A15 V3Ga (Pm-3n): theory against experiment

Density: calculated: r2SCAN 6.859 g/cm³; PBE 6.738 g/cm³; PBEsol 7.016 g/cm³ | lab: 6.64 g/cm³ (x-ray lattice parameters)
Debye temperature: calculated: LAK 472 K; vdW-DF2 109 K; r2SCAN+rVV10 441 K; r2SCAN 439 K; RPBE 337 K; r2SCANh 480 K; HSE06 475 K; PBE0 482 K; B3LYP 443 K; optB88-vdW 180 K; PBEsol 242 K; vdW-DF-cx 231 K; rev-vdW-DF2 213 K; AM05 234 K | lab: 302 K (calorimetric)
Band gap: calculated: HSE12s 0.00 eV; HISS 0.00 eV; PBE 0.00 eV; LDA 0.00 eV; GAM 0.00 eV; r2SCAN 0.00 eV; GW (G0W0 from PBEsol) 0.00 eV; RPBE 0.00 eV; BLYP 0.00 eV; HSE06 0.00 eV; optB88-vdW 0.00 eV; PBEsol 0.00 eV; mBEEF 0.00 eV; revTPSS 0.00 eV | lab: 0 eV (a metal, no gap)